DFT results

* lithium triniobate (LiNb3O8) (space group #8): r2SCAN upper limit of the phonon spectrum 1011 1/cm, zone-center wavenumber ν_LO of the highest longitudinal mode 1011 1/cm, mean phonon frequency 372 1/cm, Debye temperature from the first moment of the phonon density of states 714 K, maximum phonon gap 35 1/cm, energy of zero-point lattice vibrations 69.2 meV per atom
* LaNiBN (space group #129): r2SCAN upper limit of the phonon spectrum 994 1/cm, mean phonon frequency 317 1/cm, Debye temperature from the first moment of the phonon density of states 609 K, maximum phonon gap 484 1/cm, energy of zero-point lattice vibrations 59.0 meV per atom, specific heat at constant volume at 298 K 0.362 J/(g K) [experiment: Debye temperature 412 K (polycrystal, calorimetric, heat capacity)]
* BABF (BaAl(BO3)F2) (space group #176): r2SCAN upper limit of the phonon spectrum 1383 1/cm, zone-center wavenumber ν_LO of the highest longitudinal mode 1383 1/cm, mean phonon frequency 453 1/cm, Debye temperature from the first moment of the phonon density of states 869 K, maximum phonon gap 270 1/cm, energy of zero-point lattice vibrations 84.2 meV per atom
* Mg2MnSc2S6 (space group #12): r2SCAN upper limit of the phonon spectrum 384 1/cm, zone-center wavenumber ν_LO of the highest longitudinal mode 384 1/cm, mean phonon frequency 216 1/cm, Debye temperature from the first moment of the phonon density of states 414 K, maximum phonon gap 0 1/cm, energy of zero-point lattice vibrations 40.1 meV per atom
* cesium nickel trichloride (CsNiCl3) (space group #194): r²SCAN+U+rVV10 upper limit of the phonon spectrum 284 1/cm, mean phonon frequency 149 1/cm, Debye temperature from the first moment of the phonon density of states 286 K, maximum phonon gap 0 1/cm, energy of zero-point lattice vibrations 27.7 meV per atom, specific heat at constant volume at 298 K 0.397 J/(g K)
* zirconium tungstate (ZrW2O8) (space group #12): r²SCAN+rVV10 upper limit of the phonon spectrum 1019 1/cm, mean phonon frequency 388 1/cm, Debye temperature from the first moment of the phonon density of states 745 K, maximum phonon gap 269 1/cm, energy of zero-point lattice vibrations 72.2 meV per atom, specific heat at constant volume at 298 K 0.344 J/(g K) [experiment: ZrW2O8 (P213): Debye temperature 311 K (calorimetric, low-temperature heat capacity)]
* LiSr2NH2 (space group Pnma): r2SCAN upper limit of the phonon spectrum 897 1/cm, zone-center wavenumber ν_LO of the highest longitudinal mode 897 1/cm, mean phonon frequency 391 1/cm, Debye temperature from the first moment of the phonon density of states 750 K, maximum phonon gap 30 1/cm, energy of zero-point lattice vibrations 72.7 meV per atom
* Gd2SnI2 (space group #164): r²SCAN+rVV10 (remark: may be too low, without LO-TO splitting) upper limit of the phonon spectrum 172 1/cm
* Ba3Si2P4 (space group #15): r²SCAN+rVV10 upper limit of the phonon spectrum 475 1/cm, zone-center wavenumber ν_LO of the highest longitudinal mode 475 1/cm, mean phonon frequency 204 1/cm, Debye temperature from the first moment of the phonon density of states 392 K, maximum phonon gap 59 1/cm, energy of zero-point lattice vibrations 38.0 meV per atom
* γ-lithium iron(III) oxide: r²SCAN+U upper limit of the phonon spectrum 646 1/cm, zone-center wavenumber ν_LO of the highest longitudinal mode 645 1/cm, mean phonon frequency 362 1/cm, Debye temperature from the first moment of the phonon density of states 694 K, maximum phonon gap 0 1/cm, energy of zero-point lattice vibrations 67.3 meV per atom [experiment: LiFeO2 (alloy, Fm-3m): Debye temperature 592 K (calorimetric, T³ term of low-temperature heat capacity)]
* yttrium borate (YBO3) (space group #167): r2SCAN upper limit of the phonon spectrum 1370 1/cm, zone-center wavenumber ν_LO of the highest longitudinal mode 1370 1/cm, mean phonon frequency 503 1/cm, Debye temperature from the first moment of the phonon density of states 964 K, maximum phonon gap 278 1/cm, energy of zero-point lattice vibrations 93.5 meV per atom
* BaYF5 (space group #15): r2SCAN upper limit of the phonon spectrum 503 1/cm, zone-center wavenumber ν_LO of the highest longitudinal mode 503 1/cm, mean phonon frequency 233 1/cm, Debye temperature from the first moment of the phonon density of states 446 K, maximum phonon gap 0 1/cm, energy of zero-point lattice vibrations 43.3 meV per atom